DFT results

Crystal & Space group & Case & Theory & Remark & Result & expt. \\
\hline
double perovskite Ba2CoWO6 & - & - & r2SCAN+U & - & magnetic moment 0.00 Bohr magnetons per atom & saturation moment per atom 0.21 μB (in a saturating field, 1.6 K, pulsed-field magnetization) \\
anatase TiO2 & - & interstitial Ni (Ni(i)) diffusion, 2+ charge state, unpaired electrons: 2 & RPA+ on HSE06's orbitals & this method missed its lab check & migration energy for three-dimensional diffusion 0.69 eV & - \\
Mn4Co5 & I4/mmm, #139 & ε = +3.6% along [100], all other strain components zero & HSE & - & magnetic moment 2.65 Bohr magnetons per atom & - \\
SrCa2Pd & Cmcm, #63 & - & r²SCAN & - & bulk modulus B 24 GPa & - \\
CuMn10N8 & C2/m, #12 & - & r²SCAN & - & magnetic moment 0.00 Bohr magnetons per atom & - \\
AlB2 & P6/mmm & - & r2SCAN, Reuss's bound at 300 K & - & BR (300 K, r2SCAN) 175.8 GPa & bulk modulus 170 GPa \\
TaPt5Cu2 & I4/mmm, #139 & - & r²SCAN & - & closest Pt–Cu contact distance 2.63 Å; first-neighbor distance r(Pt–Pt) 2.76 Å; closest Ta–Pt contact distance 2.76 Å & - \\
VZrTaO6 & P4_2nm, #102 & - & GGA-PBEsol & - & average DOS within approximately ±0.4 eV of the Fermi level 0.376 states/eV per atom; spin polarization P close to the Fermi level 99.61 %; largest single-site spin moment (m_max) 1.504 μB & - \\